Computed values

compound & symmetry & functional & remark & result & measured \\
\hline
NiZrSe5 & P2_1/m & HSE06+D3 & - & largest atomic moment 0.57 μB; magnetisation 0.00 T & - \\
BaMn2Ge2 & I4/mmm & DFT-r2SCAN & - & largest atomic moment 3.92 μB; magnetisation 0.00 T; size of the spin polarisation at Fermi level 0.00 %; lead of parallel spins over the best other order -92 meV per magnetic atom & ordered moment = 3.6 μB (for Mn, roughly, at 2 K, by neutron diffraction) \\
FeGaAlRhO6 & Cm & r2SCAN+U & - & largest atomic moment 3.99 μB; magnetisation 0.00 T; lead of parallel spins over the best other order -12 meV per magnetic atom & - \\
Mg3Fe3(PO4)4 & P1 & r2SCANh & - & largest atomic moment 3.36 μB; magnetisation 0.00 T; lead of parallel spins over the best other order -2 meV per magnetic atom & - \\
AlRuO4 & P2/c & DFT-r2SCAN & - & largest atomic moment 1.43 μB; magnetisation 0.00 T; lead of parallel spins over the best other order -57 meV per magnetic atom & - \\
Cd30InRuTe24Se8 & Cmm2 & r2SCAN+rVV10 & the magnetic order is undecided & largest atomic moment 1.95 μB; magnetisation 0.00 T; size of the spin polarisation at Fermi level 0.00 %; lead of parallel spins over the best other order -2 meV per magnetic atom & - \\
Sc4Os7Ge6 & Im-3m & DFT-r2SCAN & the magnetic order is undecided & largest atomic moment 0.20 μB; magnetisation 0.06 T; size of the spin polarisation at Fermi level 9 %; lead of parallel spins over the best other order 2 meV per magnetic atom & - \\
Mn2Co8Ir10B & R-3m & DFT-r2SCAN & - & largest atomic moment 3.67 μB; magnetisation 0.00 T; size of the spin polarisation at Fermi level 0.00 %; lead of parallel spins over the best other order -33 meV per magnetic atom & - \\
olivine-type CaMnGeO4 & - & r2SCAN+U+rVV10 & - & largest atomic moment 4.27 μB; magnetisation 0.00 T; lead of parallel spins over the best other order -4.2 meV per magnetic atom & - \\
tungsten(IV) oxide & P4_2/mnm & r2SCAN+U & - & largest atomic moment 1.01 μB; magnetisation 0.67 T; size of the spin polarisation at Fermi level 100 %; lead of parallel spins over the best other order 19.4 meV per magnetic atom & - \\
TiCr2In & P4/nmm & DFT-r2SCAN & - & largest atomic moment 3.10 μB & - \\
RbV18S4 & P4/mmm & DFT-r2SCAN & the magnetic order is undecided & largest atomic moment 0.82 μB; magnetisation 0.02 T; size of the spin polarisation at Fermi level 16 % & - \\